DFT results

At the r²SCAN level, tetragonal Rb₂MnH₅ [P4/mmm] shows a CV,m at 50 K of 45.6 J/(mol K), a CV,m at 100 K of 66.4 J/(mol K), a CV,m at 200 K of 92.8 J/(mol K), a CV,m at 298 K of 117.6 J/(mol K), a CV,m at 600 K of 162.4 J/(mol K) and a CV,m at 1000 K of 183.2 J/(mol K). According to r²SCAN, rhombohedral ZnGa₁₂Al₇ [R3̄] has an E above hull of 123 meV atom⁻¹, a crystal binding energy relative to isolated atoms of 2.91 eV atom⁻¹, a density of states at the Fermi energy of 0.36 per eV per atom, a bare linear specific-heat coefficient γb of 17.0 mJ/(mol K²) and a density ρ of 5.10 g/cm3. At the r²SCAN level, orthorhombic Y₁₂Pd₅In [Immm] shows an E above hull of 4 meV atom⁻¹, a crystal binding energy relative to isolated atoms of 4.63 eV atom⁻¹, a density of states at the Fermi energy of 0.79 per eV per atom, a bare linear specific-heat coefficient γb of 33.7 mJ/(mol K²) and a density ρ of 5.97 g/cm3. According to PBEsol+DMFT, LuCoIrGe2 [I-4m2] (-1.5% biaxial strain in the (001) plane) has an electronic specific heat coefficient Cel/T of 5.185 mJ/(mol K²). At the r²SCAN+rVV10 level, LaGeBi [Cmcm] shows an E above hull of 26 meV atom⁻¹, a crystal binding energy relative to isolated atoms of 4.46 eV atom⁻¹, a density of states at the Fermi energy of 0.29 per eV per atom, a bare linear specific-heat coefficient γb of 2.01 mJ/(mol K²), a density ρ of 8.22 g/cm3 and a formation enthalpy with spin-orbit coupling of -0.839 eV atom⁻¹. Measurements on MoP (P-6m2) find a Sommerfeld coefficient of 2.38 mJ/(mol K²) (from the heat capacity, on a single crystal). According to PBEsol+DMFT, hexagonal molybdenum monophosphide (MoP) (-3% biaxial strain parallel to (112̄0)) has an electronic specific heat coefficient Cel/T of 2.150 mJ/(mol K²). At the r²SCAN level, cubic ZrIrP [F4̄3m] shows a lowest q = 0 optical phonon frequency ν_opt (minus sign if imaginary) of 198.0 cm^-1, a linear CTE α_avg (300 K) of 6.845 10⁻⁶/K, a Grüneisen parameter at 300 K of 1.773, a Cp at 300 K of 69.48 J/(mol K) and an absolute entropy at 298.15 K of 89.01 J/(mol K). According to r²SCAN+rVV10, GeAs [R3m] has a vibrational entropy S_vib at T = 50 K of 9.6 J/(mol K), a vibrational entropy S_vib at T = 100 K of 24.8 J/(mol K), a vibrational entropy S_vib at T = 200 K of 50.2 J/(mol K), a vibrational entropy S_vib at T = 298 K of 68.0 J/(mol K), a vibrational entropy S_vib at T = 600 K of 101.6 J/(mol K) and a vibrational entropy S_vib at T = 1000 K of 126.8 J/(mol K). According to r²SCAN, hexagonal CaRh₂Zn₃ [P6/mmm] has an E above hull of 0.0 meV atom⁻¹, a crystal binding energy relative to isolated atoms of 3.43 eV atom⁻¹, a density of states at the Fermi energy of 0.29 per eV per atom, a bare linear specific-heat coefficient γb of 4.02 mJ/(mol K²) and a density ρ of 7.24 g/cm3. At the r²SCAN level, orthorhombic Ho(TeO₃)Cl [Pnma] shows a CV,m at 50 K of 37.8 J/(mol K), a CV,m at 100 K of 73.2 J/(mol K), a CV,m at 200 K of 106.2 J/(mol K), a CV,m at 298 K of 122.4 J/(mol K), a CV,m at 600 K of 140.4 J/(mol K) and a CV,m at 1000 K of 146.4 J/(mol K). According to r²SCAN+rVV10, monoclinic As₂P [C2/m] has a CV,m at 50 K of 21.0 J/(mol K), a CV,m at 100 K of 40.5 J/(mol K), a CV,m at 200 K of 60.6 J/(mol K), a CV,m at 298 K of 67.8 J/(mol K), a CV,m at 600 K of 72.9 J/(mol K) and a CV,m at 1000 K of 74.1 J/(mol K). At the GGA-PBEsol level, orthorhombic WNi₂ [Immm] shows a lowest q = 0 optical phonon frequency ν_opt (minus sign if imaginary) of 144.3 cm^-1, a linear CTE α_avg (300 K) of 7.533 10⁻⁶/K, a Grüneisen parameter at 300 K of 1.927, a Cp at 300 K of 71.76 J/(mol K) and an absolute entropy at 298.15 K of 90.15 J/(mol K). At the r²SCAN level, Zr2CoAl3 [P63/mmc] shows an E above hull of 3 meV atom⁻¹, a crystal binding energy relative to isolated atoms of 5.04 eV atom⁻¹, a density of states at the Fermi energy of 0.41 per eV per atom, a bare linear specific-heat coefficient γb of 5.88 mJ/(mol K²) and a density ρ of 5.37 g/cm3. According to r²SCAN, orthorhombic Y₃Ge₅ has a CV,m at 50 K of 68.0 J/(mol K), a CV,m at 100 K of 140.8 J/(mol K), a CV,m at 200 K of 181.6 J/(mol K), a CV,m at 298 K of 191.2 J/(mol K), a CV,m at 600 K of 197.6 J/(mol K) and a CV,m at 1000 K of 198.4 J/(mol K). At the PBEsol+DMFT level, Ti2PdAl3 [R-3m] shows an electronic specific heat coefficient Cel/T of 24.258 mJ/(mol K²). At the r²SCAN+U level, monoclinic Ni₃Co₃Te₂O₁₆ [Cm] shows an E above hull of 133 meV atom⁻¹, a density of states at the Fermi energy of 0.22 per eV per atom, a bare linear specific-heat coefficient γb of 12.5 mJ/(mol K²), a density ρ of 5.82 g/cm3 and a formation enthalpy with spin-orbit coupling of -0.965 eV atom⁻¹.